Experimental results

formula	magnetic order (experimental)
ZrZn2 (Fd-3m, by magnetisation measurements, at low temperature)	ferromagnetic